crystal; space group; case; experimental value; functional; remark; result
CsCrSn2Br8; P-1; -; -; r2SCAN+U+rVV10; -; largest spin moment within a sphere 2.90 μB
SrWON2; Pca21; -; -; r2SCAN with spin-orbit coupling; -; "share of Rashba's pattern in the conduction edge's spins in r2SCAN 2 %; share of the conduction edge's spins on one axis in r2SCAN 64 %; overall share of the conduction edge's spins on one axis in r2SCAN 52 %; valley splitting of the valence edge in r2SCAN 0.000 meV"
C24H26N4Ni2O16; P-1; -; -; r2SCAN+rVV10; -; "shear modulus 7.0 GPa; Young's modulus 18.8 GPa; Poisson ratio 0.34; density 1.83 g/cm³; hydrostatic bulk modulus 15.1 GPa; universal anisotropy index 6.9"
Nd2Ta2O7Cl2; C2/m; T = 600 K; -; r²SCAN; -; "lattice thermal conductivity within one 100 nm grain (a) 1.9 W/(m K); lattice thermal conductivity within one 100 nm grain (b) 4.8 W/(m K); lattice thermal conductivity within one 100 nm grain (c) 1.9 W/(m K)"
InSnS2Br; P21/m; -; -; r2SCAN+rVV10; -; "layer electron affinity 4.41 eV; layer thickness between outermost nuclei 6.48 Å; layer spacing in the crystal 6.34 Å; shortest contact between layers 3.41 Å"
CaAg3Ga3; P21/m; (010) slab, 8.7 Å thick film; -; r²SCAN; -; work function 3.86 eV
1L-WSi2N4 in contact with Fe (100); -; -; -; r2SCAN+rVV10; -; "unrelaxed work of separation 0.423 J/m²; spacing 3.04 Å; work function of the contact 3.781 eV; change of vacuum level on adding the sheet -0.717 eV"
C11H16BrN; P21; -; -; r2SCAN+rVV10; -; energy of formation -0.11 eV/atom
FeRh12Ir3; P4/mmm; -; -; r²SCAN; -; volume 13.7 Å³/atom
Sb2Si2O7; Fdd2; -; -; r²SCAN; -; net moment 0.00 μB/atom
wakefieldite (yttrium orthovanadate); -; -; static permittivity 9.9 (polycrystal, microwave dielectric measurement); HSE; -; static permittivity 11.5
Mg2IrSb; P63/mmc; -; -; HSE; -; calculated band gap 0.00 eV
ZrTiO4 (zirconium titanate); P2/c; titanium-on-zirconium antisite defect (TiZr); -; r2SCAN with HSE06 band edges; -; "unpaired electrons (charge +3) 1; unpaired electrons (charge +2) 0.00; unpaired electrons (charge 0) 0.00; unpaired electrons (charge -1) 1"
HgAs2O6; P-31m; T = 600 K; -; r²SCAN; -; "lattice thermal conductivity 4.4 W/(m K); isotopically pure lattice thermal conductivity 4.4 W/(m K); lattice thermal conductivity in 100 nm grains 3.9 W/(m K); lattice thermal diffusivity 1.3 mm²/s; isochoric heat capacity 3.26 MJ/(m³ K); heat capacity weighted anharmonic linewidth percent of frequency 2.5"
C6H10Cu4I4N8S2; P-1; -; -; r2SCAN+rVV10; -; "electron mass (at 16° from b) 6.6 m_e; electron mass (at 16° from c) 18 m_e; electron mass (at 15° from the normal to the bc plane) 36 m_e"
CuMoTe2S6; P21/m; -; -; r2SCAN+rVV10; -; "density 4.87 g/cm³; energy above competing phases 241 meV/atom; cohesive energy 3.48 eV/atom; states at Fermi level 0.40 per eV per atom"
beta-WB; Cmcm; -; WB (I41/amd): volume 10.27 Å³/atom (diffraction); r²SCAN; -; volume 10.3 Å³/atom
K6CuSi2O8; P-1; -; -; r²SCAN; -; net moment 0.00 μB/atom
Al2PbBr6; R3; -; -; HSE06+D3; without LO-TO splitting; top optical phonon 481 cm-1
La6Ir2PtAu3; C2/m; -; -; r²SCAN; -; "reflectance (450 nm) 32 %; reflectance (550 nm) 60 %; reflectance (633 nm) 74 %; reflectance (650 nm) 73 %"
YTiPt6; P4/mmm; -; -; LDA; -; density of states within about 0.2 eV of the Fermi level 0.492 states/eV per atom
YInBr6; C2; -; -; r2SCAN+rVV10; without LO-TO splitting; top optical phonon 215 cm-1
Ag5ZnGa6; C2/m; -; -; r²SCAN; -; "reflectance (450 nm) 82 %; reflectance (550 nm) 82 %; reflectance (633 nm) 82 %; reflectance (650 nm) 82 %"
pyrite-type platinum diphosphide; Pa-3; missing phosphorus atom (VP), in the growth regime where the defect forms most readily; -; r2SCAN with HSE06 band edges; -; "formation energy with Fermi level at valence band top (charge +2) 2.83 eV; formation energy with Fermi level at valence band top (charge +1) 2.34 eV; formation energy with Fermi level at valence band top (charge 0) 2.90 eV; formation energy with Fermi level at valence band top (charge -1) 3.78 eV; formation energy with Fermi level at valence band top (charge -2) 4.97 eV; formation energy with Fermi level at valence band top (charge -3) 6.41 eV"
Ag2Mn2Fe(PO4)3; C2; -; -; r2SCAN+U; -; "other spins edge below the valence band top 0.31 eV; other spins edge above the conduction band bottom 1.40 eV"
Mg6Bi2PN; Fm-3m; free holes; -; r2SCAN + SOC; The undoped crystal's own electrons and holes change the coefficient by 10 μV/K or more up to 10¹⁸ per cm³ at 600 K and up to 10¹⁹ at 900 K, and the second set's often at heavier doping and lower temperature too. Those values hang on the gap, and on giving electrons and holes the same relaxation time. r2SCAN usually makes a gap too narrow. HSE06 gives these bands a gap of 0.61 eV; "Seebeck coefficient at 600 K (doping 1e+18 per cm³) 472 μV/K; Seebeck coefficient at 600 K (doping 1e+19 per cm³) 289 μV/K; Seebeck coefficient at 600 K (doping 1e+20 per cm³) 128 μV/K; Seebeck coefficient at 600 K (doping 1e+21 per cm³) 76 μV/K"
Ba2InSbS5; Cmc21; -; -; r2SCAN + SOC; -; undoped carriers of each sign (900 K) 1.8e+16 per cm³
HfPtS2Se2; P-3m1; antimony substitutional on selenium (SbSe), 1 out of 8; -; MS0; -; "net spin moment of the cell 1 μB; largest spin moment on one atom 0.296 μB"
Cu2InGaS4; I-4; free holes; -; r2SCAN + SOC; The undoped crystal's own electrons and holes change the coefficient by 10 μV/K or more up to 10¹⁹ per cm³ at 900 K, and the second set's often at heavier doping and lower temperature too. Those values hang on the gap, and on giving electrons and holes the same relaxation time. r2SCAN usually makes a gap too narrow. HSE06 gives these bands a gap of 1.67 eV; "Seebeck coefficient at 900 K (doping 1e+18 per cm³) 92 μV/K; Seebeck coefficient at 900 K (doping 1e+19 per cm³) 556 μV/K; Seebeck coefficient at 900 K (doping 1e+20 per cm³) 378 μV/K; Seebeck coefficient at 900 K (doping 1e+21 per cm³) 189 μV/K"
YNi2As2; I4/mmm; -; -; r²SCAN; -; bulk modulus 126 GPa
Tl2UGeS4; P2/m; -; -; r2SCAN+rVV10; -; largest spin moment within a sphere 1.89 μB
In2GaAlSb4; Amm2; +1% biaxial strain in the (001) plane; -; GGA-PBEsol; -; "energy relative to the unstrained cell 1.295 meV/atom; mean in-plane stress, positive in tension 0.659 GPa"